{"formula": "zinc beryllium telluride (Zn2BeTe3)", "sg": "Cc, No. 9", "xc": "DFT-HSE06", "ΔEf [eV atom⁻¹]": -0.57}
{"formula": "Ac2HgOsO8", "sg": "C2/m", "xc": "DFT-r2SCAN", "ΔEf [eV atom⁻¹]": -2.07}
{"formula": "Hg11RuTe4S8", "sg": "P1, No. 1", "xc": "r2SCAN+rVV10", "ΔEf [eV atom⁻¹]": -0.12}
{"formula": "ordered LiTa0.5Nb0.5O2", "sg": "Pmma, No. 51", "xc": "DFT-r2SCAN", "ΔEf [eV atom⁻¹]": -2.61}
{"formula": "Zr5Al2C2N", "sg": "R-3m, No. 166", "xc": "DFT-PBEsol", "ΔEf [eV atom⁻¹]": -0.97}
{"formula": "ordered In0.5Ga0.5As0.5P0.5", "sg": "R3m, No. 160", "xc": "r2SCAN+rVV10", "ΔEf [eV atom⁻¹]": -0.40}
{"formula": "copper zinc chromium oxide (Cu7ZnCr8O32)", "sg": "P-1, No. 2", "xc": "r2SCAN+U", "ΔEf [eV atom⁻¹]": -1.40}
{"formula": "Sc3Mg3IrGe2", "sg": "P-62m", "xc": "DFT-r2SCAN", "ΔEf [eV atom⁻¹]": -0.70}
{"formula": "barium iron iridium arsenide (Ba2Fe3IrAs4)", "sg": "P2, No. 3", "xc": "DFT-r2SCAN", "ΔEf [eV atom⁻¹]": -0.65}
{"formula": "Mg3Zr5", "sg": "Cmmm", "xc": "DFT-r2SCAN", "ΔEf [eV atom⁻¹]": 0.07}
{"formula": "tantalum tungsten nitride (Ta2W3N5)", "sg": "P-6m2, No. 187", "xc": "PET-OMat-S (machine-learned potential)", "ΔEf [eV atom⁻¹]": -0.59}
{"formula": "Pt2Pd8Bi intermetallic", "sg": "C2/m, No. 12", "xc": "DFT-r2SCAN", "ΔEf [eV atom⁻¹]": -0.12}
{"formula": "Sr3Mn2RhO9", "sg": "P-3m1", "xc": "r2SCAN+U", "ΔEf [eV atom⁻¹]": -2.29}
{"formula": "Rb2PaI4Cl2", "sg": "C2/m, No. 12", "xc": "r2SCAN+rVV10", "ΔEf [eV atom⁻¹]": -1.75}
{"formula": "langasite-type Sr3Al3Si2NbO14", "xc": "DFT-r2SCAN", "ΔEf [eV atom⁻¹]": -3.33}
{"formula": "CSe2", "sg": "P-3m1, No. 164", "xc": "rVV10", "ΔEf [eV atom⁻¹]": 1.39}
{"formula": "Cu5Mn2O2(PO4)4", "sg": "C2, No. 5", "xc": "r2SCAN+U", "ΔEf [eV atom⁻¹]": -1.87}
{"formula": "AgAl2S3I", "sg": "Cm", "xc": "PET-MAD-S 1.6 (machine-learned potential)", "ΔEf [eV atom⁻¹]": -1.00}
{"formula": "inverse Heusler Mn2CoSi", "sg": "F-43m, No. 216", "xc": "WC", "ΔEf [eV atom⁻¹]": -0.39}
{"formula": "Pd4Au3Ga intermetallic", "sg": "I4/mmm, No. 139", "xc": "DFT-r2SCAN", "ΔEf [eV atom⁻¹]": -0.29}
{"formula": "In4AsSe", "sg": "P-3m1, No. 164", "xc": "DFT-r2SCAN", "ΔEf [eV atom⁻¹]": -0.30}
{"formula": "Ca3CdZnAs2Se2", "sg": "R3m, No. 160", "xc": "DFT-r2SCAN", "ΔEf [eV atom⁻¹]": -1.44}
{"formula": "CeZnIn intermetallic", "sg": "P6_3/mmc, No. 194", "xc": "DFT-r2SCAN", "ΔEf [eV atom⁻¹]": -0.50}
{"formula": "chromium iron silicide (CrFe5Si2)", "sg": "I4/mmm, No. 139", "xc": "PET-OMat-S (machine-learned potential)", "ΔEf [eV atom⁻¹]": -0.22}
{"formula": "HgMg2S2Te", "sg": "P3m1", "xc": "DFT-HSE06", "ΔEf [eV atom⁻¹]": -0.96}
{"formula": "Cs2CuNbTe4", "sg": "Pbcm", "xc": "DFT-r2SCAN", "ΔEf [eV atom⁻¹]": -0.80}
{"formula": "KAcTe2", "sg": "R-3m", "xc": "r2SCAN+rVV10", "ΔEf [eV atom⁻¹]": -1.76}
{"formula": "MgHfGeO5", "sg": "Cmc2_1, No. 36", "xc": "r2SCAN+D3(BJ)-ATM", "ΔEf [eV atom⁻¹]": -2.79}
{"formula": "LaPd2GeSb", "sg": "P4/nmm, No. 129", "xc": "DFT-r2SCAN", "ΔEf [eV atom⁻¹]": -0.96}
{"formula": "Cd4Te2SeS", "sg": "I-42m", "xc": "DFT-r2SCAN", "ΔEf [eV atom⁻¹]": -0.65}
{"formula": "A15 Nb3Al", "sg": "Pm-3n, No. 223", "xc": "PET-MAD (a learned potential that was trained on r2SCAN), at its own relaxed structure and not DFT's", "ΔEf [eV atom⁻¹]": -0.23, "observed": "formation enthalpy = -77 kJ/mol, or -0.2 eV/atom (powder, 298 K, Knudsen effusion vapour pressure)"}
{"formula": "ScInCdAl", "sg": "Pmmm", "xc": "DFT-HSE06", "ΔEf [eV atom⁻¹]": -0.35}